DFT-r2SCAN run on rhombohedral Sr3Rh7Sn2 (space group R-3m, No. 166) finished: electrons per atom (filled shells, Rh 4d) = 8.5, band centre from the Fermi level (filled shells, Rh 4d) = -2.18 eV, electrons per atom (filled shells, Sn 5s) = 1.4, band centre from the Fermi level (filled shells, Sn 5s) = -8.20 eV, electrons per atom (filled shells, Sn 5p) = 2.6, band centre from the Fermi level (filled shells, Sn 5p) = -3.82 eV
r2SCAN+rVV10 run on Sb2S3 (space group C2/m), S and Sb on each other's sites, charge: 0 finished: energy to exchange two nearby atoms = 1.56 eV
DFT-r2SCAN run on tetragonal NiPt2 (space group I4/mmm, No. 139) finished: field gradient Vzz (Ni) = 4.36 ×10²¹ V/m², field gradient's asymmetry (Ni) = 0.00, quadrupole coupling size (Ni) = 17.1 MHz, highest NQR line (Ni) = 8.54 MHz
r2SCAN+rVV10 run on Fm-3m VN(100) on Cmcm CsCuO(110) finished: shortest distance across = 3.28 Å, interface dipole = 1.85 eV
DFT-r2SCAN run on tetragonal PbSn4SeTe4 (space group I4mm, No. 107), +1% isotropic strain within the (100) plane finished: lattice constant c = 32.38 Å, density = 6.430 g/cm³, mean distance to the nearest neighbour = 2.976 Å, shortest distance from Te to its first shell of neighbours = 2.990 Å, longest distance from Te to its first shell of neighbours = 3.647 Å, strain normal to the (100) plane = -0.594 %
r2SCAN+rVV10 run on KMo3S3 (space group P63/m) finished: permittivity at 633 nm (ε1) = 13, permittivity at 633 nm (ε2) = 3.6
DFT-PBEsol run on ZnAl6SnN8 (space group P-42m) finished: bulk modulus = 186 GPa
r2SCAN+rVV10 run on rhombohedral ScSiSe3 (space group R-3, No. 148) finished: elastic constant (C15) = 3.9 GPa
LDA (VWN) run on monoclinic BaIn2O4 (space group P21/m, No. 11) finished: calculated band gap = 2.15 eV [lab value: BaIn2O4 (monoclinic, P21/c): band gap 2.8 eV (powder, diffuse reflectance)]
r2SCAN+rVV10 with HSE06 band edges run on Ag (100)/CuSbS2 (001) (remark: this method failed a lab check: a barrier's change between two metals on one substrate) finished: electron barrier = 0.778 eV, hole barrier = 0.862 eV
PET-MAD-S 1.6 (machine-learned potential) run on monoclinic Lu4Se5S (space group Pm, No. 6) finished: shear modulus (Hill average) = 26.17 GPa, Young's modulus (Hill average) = 65.18 GPa, Poisson's ratio (Hill average) = 0.245, longitudinal speed of sound in a polycrystal = 3.335 km/s, transverse speed of sound in a polycrystal = 1.938 km/s, elastic Debye temperature = 213.8 K
DFT-r2SCAN run on Cu as an interstitial at the interface of In0.5Al0.5As on InP(001), 1.43×10¹⁴ per cm² finished: energy relative to the main interface site (as an interstitial, in the interior of InP) = 0.01 eV, energy relative to the main interface site (as an interstitial, in the interface) = 0.00 eV, energy relative to the main interface site (as an interstitial, in the interior of In0.5Al0.5As) = 0.03 eV
DFT-r2SCAN run on tetragonal Zr12AlSn3 (space group P4/mmm, No. 123) finished: resistivity times mean free path along worst axis = 20.9 ×10⁻¹⁶ Ω m²
DFT-r2SCAN run on tetragonal Y5Ru2Ga (space group I4/mcm, No. 140) finished: electrons per atom (filled shells, Ga 4p) = 2.6, band centre from the Fermi level (filled shells, Ga 4p) = -1.57 eV
DFT (LDA) run on tetragonal TiNi6Ge (space group P4/mmm, No. 123), Ge_Ti⁰, 32-atom supercell, elemental reference states (remark: doubtful: it includes the strain energy of another functional's geometry) finished: formation energy = 1.16 eV
DFT-PBEsol run on ZrMoSi (space group Pnma), (001) surface, 16.3 Å film finished: work function = 4.16 eV
DFT-r2SCAN run on tetragonal IrPd3Pt12 (space group P4/mmm, No. 123), 193Ir Mössbauer effect finished: isomer shift against Ir metal (Ir) = -0.68 mm/s
DFT-r2SCAN run on tetragonal Y2Be2SiO7 (space group P-421m, No. 113), at a temperature of 300 K finished: frequency below which heat is carried in 100 nm grains (50%) = 94 cm-1, frequency below which heat is carried in 100 nm grains (90%) = 335 cm-1
DFT-PBEsol run on tetragonal PbSn4Se5 (space group I4/m, No. 87) finished: formation energy = -0.46 eV per atom
r2SCAN shifted to the HSE06 gap run on Rb2NaZrOF5 (space group I4mm) finished: refractive index at long wavelengths = 1.52, electronic permittivity = 2.31, refractive index at 589 nm = 1.53, birefringence at long wavelengths = 0.088, birefringence at 589 nm = 0.094, Abbe number = 70
DFT-r2SCAN run on Ba8Zr3Sb4O24 (space group I4/mmm) finished: highest phonon frequency = 800 cm-1, mean phonon frequency = 306 cm-1, Debye temperature of the mean phonon frequency = 587 K, widest phonon gap = 34 cm-1, zero point energy = 57.0 meV/atom, isochoric specific heat at 298 K = 0.352 J/(g K)
GAM run on tetragonal Ba4Mg8SnBiAs6 (space group I-42m, No. 121) finished: formation energy = -0.17 eV per atom
DFT-r2SCAN run on orthorhombic Sr2NiAuSn4 (space group Amm2, No. 38) finished: absorption of a small sphere in water (400 to 700 nm) = 16 μm²/μm³, absorption of a small sphere in water (700 to 1350 nm) = 8.4 μm²/μm³
DFT-r2SCAN run on hexagonal Zr5Bi3S (space group P63/mcm, No. 193) finished: reflectance (450 nm) = 45 %, reflectance (550 nm) = 50 %, reflectance (633 nm) = 56 %, reflectance (650 nm) = 58 %